Experimental results

formula	unit cell volume (measured)
PrCoO3 (Pm-3m, 5 atoms per cell, diffraction)	54.01 Å³, or 10.80 Å³ per atom
CeB4 (UB4 type, P4/mbm, 20 atoms per cell, X-ray diffraction)	212.3 Å³, or 10.62 Å³ per atom
CsHSO4 (P21/c, 28 atoms per cell, diffraction)	457.7 Å³, or 16.35 Å³ per atom
K2FeF5 (C2/m, Z = 4, 296 K, diffraction)	483.3 Å³, or 15.10 Å³ per atom
RhSi (FeSi type (B20), P213, Z = 4, X-ray diffraction)	102.2 Å³, or 12.77 Å³ per atom
Ba5P3ClO12 (P63/m, 42 atoms per cell, diffraction)	700.8 Å³, or 16.68 Å³ per atom
SiO2 (P41212, 36 atoms per cell, diffraction)	480.2 Å³, or 13.34 Å³ per atom
PbPdF4 (KBrF4 type, I4/mcm, 24 atoms per cell)	373.7 Å³, or 15.57 Å³ per atom
MgAl2As2H18O18 (P-1, 41 atoms per cell, diffraction)	361 Å³, or 8.80 Å³ per atom
C2H5N5 (P31, 36 atoms per cell, 294 K, diffraction)	318.9 Å³, or 8.86 Å³ per atom
BP (zinc blende, F-43m, 8 atoms per cell, single crystal, 100 K, single-crystal XRD)	93.47 Å³, or 11.68 Å³ per atom
C8H5F (P21, Z = 2, 90 K, diffraction)	304.4 Å³, or 10.87 Å³ per atom